| crystal | symmetry | case | measured | functional | remark | mean atomic volume [Å^3/atom] |
|---|---|---|---|---|---|---|
| Ni6CoSi7 | P4/mmm | - | - | HSE06 | - | 11 |
| PbGe5Si2 | Pmm2 | - | - | HSE06 | - | 24 |
| KCrSnSe4 | Pm | - | - | r²SCAN+rVV10 | - | 28 |
| CsKLiP | R3m | - | - | r²SCAN | doubtful: two programs disagree under PBEsol | 37 |
| SrCaInTaO6 | Pc | - | - | r²SCAN | - | 13 |
| ScHfFeGe2 | C2/m | - | - | r²SCAN | - | 17 |
| MgPtAs | F-43m | - | - | r²SCAN | - | 19 |
| beta-Si3N4 | - | - | volume 10.40 Å³/atom (295 K, diffraction) | MACE-MPA-0 (machine-learned potential) | - | 11 |
| InSn3Sb | Cc | - | - | r²SCAN+rVV10 | - | 35 |
| GaSnSe3 | Cmc21 | - | - | r²SCAN+rVV10 | - | 26 |
| V3Ni2Ir3 | Immm | - | - | r²SCAN | - | 13 |
| Zr2MnFe3 | R-3m | - | - | r²SCAN | - | 15 |
| Pt2SeS | Fmmm | - | - | HSE06 | - | 20 |
| PbAl2Sb2O7 | R32 | - | - | r²SCAN | - | 16 |
| SeF6 | Im-3m | at 8 gigapascals | - | CHGNet 0.3.0+D3(BJ) (machine-learned potential) | - | 13 |
| Ti8NiSn2 | Cm | - | - | r²SCAN | - | 17 |